Reported measurements

compound	volume of the conventional unit cell (experimental) [Å³]
Pm2O3 (hexagonal A-type, P-3m1, Z = 1)	74.54
K3GdAs2S8 (C2/c, Z = 4, 200 K, diffraction)	1529
Ti2N (tetragonal ordered, I41/amd, 12 atoms per cell, annealed at 800 K)	150.9
Rb4V5CdClO15 (P4, 26 atoms per cell, diffraction)	461.8
MoF5 (C2/m, Z = 8, diffraction)	703.1
Dy (hcp, P63/mmc, 2 atoms per cell, 298 K)	63.05
H12C5N2O (P21/c, Z = 4, 293 K, diffraction)	689.5
NaH6CN2ClO2 (Pmn21, 52 atoms per cell, 117 K, diffraction)	576.3
LiAl (Fd-3m, 16 atoms per cell)	259.2
TbMn6Sn6 (P6/mmm, 13 atoms per cell, 295 K, powder X-ray diffraction)	238.9
FeBO3 (calcite type, R-3c, hexagonal axes, Z = 6, 873 K, X-ray powder diffraction)	276.7
NdFe3(BO3)4 (huntite type, trigonal, R32, hexagonal axes, Z = 3, 300 K, hexagonal setting, powder x-ray diffraction)	605.9
GaAgO2 (Pna21, 16 atoms per cell, 293 K, diffraction)	217.4
LiTiSe2 (P-3m1, Z = 1, powder X-ray diffraction)	74.01
CoCr2O4 (Fd-3m, Z = 8, powder XRD)	579.3
TbCu2Si2 (I4/mmm, Z = 2, 293 K, neutron powder diffraction)	157.9
USi3 (L12 type, Pm-3m, 4 atoms per cell)	65.65
NH4ReO4 (scheelite type, I41/a, 40 atoms per cell)	445.9
ZnCr2Se4 (cubic spinel, Fd-3m, Z = 8, 300 K, X-ray diffraction)	1157
Yb3Al5O12 (garnet, Ia-3d, 160 atoms per cell, X-ray diffraction)	1698
TbNiAl (P-62m, Z = 3, polycrystal, 300 K, X-ray powder diffraction)	164.2
ReO3 (cubic, Pm-3m, 4 atoms per cell)	52.64
EuMoO4 (I41/a, Z = 4, single crystal, 296 K, single-crystal X-ray diffraction)	348.9
AmP (Fm-3m, 8 atoms per cell)	186.3
NiSb (NiAs type, P63/mmc, Z = 2)	68.48
YMgTl (P-62m, 9 atoms per cell, diffraction)	224.3
KAuBr4 (P21/c, Z = 4, 293 K, diffraction)	763
H2C3Br (P21/c, 24 atoms per cell, 150 K, diffraction)	331.1
LuPd (CsCl type, Pm-3m, Z = 1)	39.83
NaIO2F2 (Cmcm, 24 atoms per cell, 293 K, diffraction)	370.4
CaCu3Ti4O12 (cubic double perovskite, Im-3, 40 atoms per cell, ceramic, X-ray diffraction)	404.2
BiCd2VO6 (Cmc21, 40 atoms per cell, diffraction)	559.2